formula & symmetry & system & experiment & method & remark & enthalpy of formation [eV atom⁻¹] \\
\hline
C18H10CrN2O6 & P-1 & - & - & r2SCAN+rVV10 & - & -0.2 \\
Ba₃Cu₂O₅S₂Sc₂ & I4/mmm & - & - & SevenNet-0 (machine-learned potential) & - & -2.4 \\
CaScSe₂ & P4/mmm & - & - & GGA-PBEsol & - & -1.8 \\
NiPRh & P4/nmm & - & - & DFT-LDA & - & -0.8 \\
wurtzite CdSe & P63mc & - & formation enthalpy = -144 kJ/mol (at 298 K, from vapour pressures and emf measurements) & optB86b-vdW & - & -0.6 \\
Ti2Ni4CdGa & P4/mmm & - & - & MS1 & - & -0.3 \\
tungsten difluoride dioxide & Cmcm & - & - & r2SCAN+rVV10 & - & -2.6 \\
CdHgZn2Te2Se2 & Cm & - & - & r2SCAN+D4 & doubtful: it includes the strain energy of another functional's geometry & -0.5 \\
AuMgPd₆ & P4/mmm & - & - & r2SCAN meta-GGA & - & -0.3 \\
scheelite-type europium(II) tungstate & - & - & - & r2SCAN meta-GGA & - & -2.9 \\
MoPt₂Rh₅ & Pbam & - & - & r2SCAN meta-GGA & - & -0.2 \\
BaRu2SnO6 & P4/mmm & - & - & r2SCAN+rVV10 & doubtful: it includes the strain energy of another functional's geometry & -1.6 \\
Ag₂CuLa₂ & C2/m & - & - & GGA-PBEsol & - & -0.2 \\
Ce₃Pt₄ & R3̄ & without spin polarization & - & r2SCAN meta-GGA & - & -1.1 \\
GeSiB38As38 & P3 & - & - & HSE06 hybrid DFT & - & -0.1 \\
Zn9Al2Ga & P-1 & - & - & PET-OMat-S (machine-learned potential) & - & 0.0 \\